{"formula": "HfVB2", "sg": "P4/mmm", "xc": "r2SCAN", "heat of formation [eV/atom]": -0.34}
{"formula": "Y₃FeCrN₅ (yttrium iron chromium nitride)", "sg": "Imm2", "xc": "r2SCAN", "largest site-resolved magnetic moment [μB]": 2.28, "volume magnetization μ0M [T]": 0.00, "absolute spin polarisation at the Fermi level [%]": 0.0}
{"formula": "Bi₂Sb₂SeSTe₄", "sg": "Cm", "case": "2D sheet, layer number N = 1", "xc": "PBE+D3(BJ)", "cleaving energy [J/m^2]": 0.45}
{"formula": "YbCoC₂ (ytterbium cobalt carbide)", "sg": "Amm2", "xc": "the free ion's multiplets", "effective magnetic moment of the free f ion at 300 K [μB]": 4.5}
{"formula": "K₃Sb₂Te₃", "sg": "R3", "xc": "r²SCAN+rVV10", "average volume per atom [Å³/atom]": 41.9}
{"formula": "K₂MnBr₆ (potassium manganese bromide)", "sg": "Fm-3m", "xc": "PBE", "largest site-resolved magnetic moment [μB]": 2.94, "volume magnetization μ0M [T]": 0.00, "lowest energy among non-FM spin configurations, referenced to FM [meV per magnetic atom]": -5.5}
{"formula": "Ge₃Si₃N₈", "sg": "Pm", "xc": "PBE", "theoretical Eg [eV]": 2.97}
{"formula": "zinc-blende ZnS", "sg": "F-43m", "xc": "PBEsol", "remark": "without LO-TO splitting", "ω_max(Γ) [1/cm]": 280, "measured": "highest zone-centre phonon = 276.9 cm⁻¹ (inelastic neutron scattering at room temperature)"}
{"formula": "BiCd₂GaO₆ (bismuth cadmium gallium oxide)", "sg": "R3", "xc": "HSE06", "theoretical Eg [eV]": 1.89}
{"formula": "zinc-blende GaSb", "sg": "F-43m", "xc": "PBEsol", "lattice parameter along the a axis [Å]": 6.111, "D_calc [g/cm³]": 5.573, "average nearest-neighbor distance [Å]": 2.646, "minimum first-shell coordination distance d_min of Ga [Å]": 2.646, "maximum first-shell Ga–neighbour separation r_max [Å]": 2.646, "measured": "a = 6.096 Å (300 K), density = 5.61 g/cm³ (zincblende, 298 K)"}
{"formula": "ZnHgSe2", "sg": "P3m1", "xc": "Stillinger-Weber (force field)", "lowest ω_opt(Γ) (< 0 if imaginary) [1/cm]": 56.38}
{"formula": "TlVO₃ (thallium vanadium oxide)", "sg": "Cm", "xc": "r²SCAN+rVV10", "theoretical Eg [eV]": 1.29}
{"formula": "FeSiO₃", "sg": "C2/c", "xc": "r²SCAN+U", "average volume per atom [Å³/atom]": 11.2, "measured": "FeSiO3 (Pbca): volume = 10.94 Å³/atom (diffraction)"}
{"formula": "RbRuBr₆ (rubidium ruthenium bromide)", "sg": "R-3m", "xc": "r²SCAN+rVV10", "heat of formation [eV/atom]": -0.72}
{"formula": "KEuAu5Ge3", "sg": "P4mm", "xc": "the learned potential PET-OMATPES, at its own relaxed structure and not DFT's", "relaxed volume (MLIP only) [Å³/atom]": 21.94, "MLIP formation energy of the MLIP-relaxed structure [eV/atom]": -0.389, "energy above the hull after geometry optimization with a machine-learning force field alone [meV per atom]": 33}
{"formula": "BaSiO₃", "sg": "P2₁2₁2₁", "xc": "PBE", "D_calc [g/cm³]": 4.28, "energy relative to competing phases [meV per atom]": 23, "cohesion energy [eV/atom]": 6.13, "measured": "density = 4.4 g/cm³ (given as specific gravity)"}